Formula, Symmetry, System, Method, Remark, Result, measured
orthorhombic Y5ScRu6, "Immm, orthorhombic", -, r²SCAN, -, imaginary dielectric function ε2 (interband only) at 0.5 eV 33; imaginary dielectric function ε2 (interband only) at 0.75 eV 12; imaginary dielectric function ε2 (interband only) at 1 eV 5.9; imaginary dielectric function ε2 (interband only) at 1.25 eV 7.9; imaginary dielectric function ε2 (interband only) at 1.5 eV 8.3; imaginary dielectric function ε2 (interband only) at 2 eV 11, -
orthorhombic RbVO(PO4), "P2_12_12_1, orthorhombic", "(100) slab, O-terminated, with 2 O beneath", r2SCAN+U, -, energy of occupied surface states above the valence band maximum 0.17 eV; energy of the lowest unoccupied surface state below the CBM 0.26 eV; isotropic surface stress f (tensile positive) -0.1 N/m, -
tetragonal SrAmVO4, "I4mm, tetragonal", -, r2SCAN+U, -, Am spin moment magnitude (with SOC) 5.47 μ_B; V spin moment magnitude (with SOC) 1.29 μ_B; net μ_spin (SOC) 7.84 μB per formula unit, -
Cs2PuI6, Fm-3m, -, r2SCAN+rVV10 shifted to the HSE06 gap, -, 589 nm absorption coefficient due to k-conserving transitions 13 per μm; η_max of an ideal 0.5 μm thick solar cell (direct transitions only) 29.2 %, -
orthorhombic Sr3Zn3Ge2, "Cmcm, orthorhombic", -, r²SCAN, -, Re εr at 633 nm wavelength 4.3; absorptive part ε2 of the complex permittivity for 633 nm light 17, -
trigonal Rb3Sc(BO3)2, "P-3m1, trigonal", -, r2SCAN+SOC, -, magnitude of the valence-band spin splitting 0.00 meV; linear-in-k valence-band spin-splitting parameter 0.00 eV Å; energy separation of the spin-split conduction bands 0.00 meV; conduction-band spin-splitting coefficient α 0.00 eV Å, -
hexagonal DyTaB4, "P6/mmm, hexagonal", (10-13) slab, r²SCAN, -, workfunction 3.2 eV, -
tetragonal CuSc2ZrO, "P4/mmm, tetragonal", -, MACE-MPA-0 (machine-learned potential), -, average volume per atom 17 Å^3/atom, -
monoclinic Cd3SeF4, "Cc, monoclinic", -, r²SCAN, -, EFG Vzz (Se) -3.29 ×10²¹ V/m²; η of the EFG at Se 0.86, -
orthorhombic Ca2InPN4, "Pmn2_1, orthorhombic", -, GGA-PBEsol, doubtful, mean high-frequency relative permittivity 5.740; n∞ (orientational average) 2.396, -
2H-CuAlO2, P63/mmc, -, GGA-PBEsol, without LO-TO splitting, highest Γ-point phonon frequency 835 cm⁻¹, "CuAlO2 (delafossite, R-3m): highest zone-centre phonon = 767 cm⁻¹ (powder, Raman spectroscopy)"
monoclinic PdCu2Ga2, "C2/m, monoclinic", -, r²SCAN, -, DOS at the Fermi level 0.25 per eV per atom, -
Co3Ir2O7, Pmn21, -, r2SCAN+U, -, calculated band gap 0.0 eV, -
tetragonal V4Co5Sb5, "I-4, tetragonal", -, mBJ, -, calculated lowest direct bandgap 1.111 eV, -
BaAuIn6, P4/mmm, -, r²SCAN, -, DOS at the Fermi level 0.30 per eV per atom, -
tetragonal GdSc2ZnN, "P4/mmm, tetragonal", -, GGA-PBEsol, -, mass density 5.948 g/cm3; mean nearest-neighbour distance 2.410 Å; unit-cell parameter a 4.387 Å; lattice constant c 4.737 Å; Gd-site bond length averaged over the 2 nearest neighbours 2.368 Å, -
monoclinic Ge2Te5, "C2/m, monoclinic", -, HSE, -, calculated lowest direct bandgap 0.330 eV, -
tetragonal Mn3Pt4Ga, "I4/mmm, tetragonal", -, r²SCAN, -, total magnetic moment per atom 0.0 Bohr magnetons per atom, -
In2AlPAs2, P3m1, -, HSE, -, calculated lowest direct bandgap 1.202 eV; mh* (harmonic average over directions) 0.195 m_e, -
trigonal ZrPt2S2Te4, "P3m1, trigonal", at a pressure of 1 GPa, r2SCAN+rVV10, without LO-TO splitting, highest Γ-point phonon frequency 301 cm⁻¹, -
rhombohedral LiSiNO, "R3m, rhombohedral", -, SevenNet-l3i5 (machine-learned potential), -, average volume per atom 10 Å^3/atom, -
orthorhombic CuGa4, "Cmmm, orthorhombic", -, r²SCAN, -, reflectivity at 450 nm 81 %; reflectivity at 550 nm 79 %; reflectivity at 633 nm 78 %; reflectivity at 650 nm 77 %, -
monoclinic ordered BaTe0.5Se2.5, "Cm, monoclinic", conduction-band electrons, HSE06+SOC, -, peak τ-scaled power factor σS²/τ at 300 K 21 ×10¹⁰ W/(m K² s); peak τ-scaled power factor σS²/τ at 600 K 59 ×10¹⁰ W/(m K² s); peak τ-scaled power factor σS²/τ at 900 K 97 ×10¹⁰ W/(m K² s), -
monoclinic Pb3ZrTi2O9, "Cm, monoclinic", "thallium substitutional on lead, site 2a: 0.33 0 0.33", DD-RSH-CAM, -, transition level ε(−/+) measured from the VBM 0.92 eV; transition level ε(−/+) measured down from the CBM 3.08 eV, -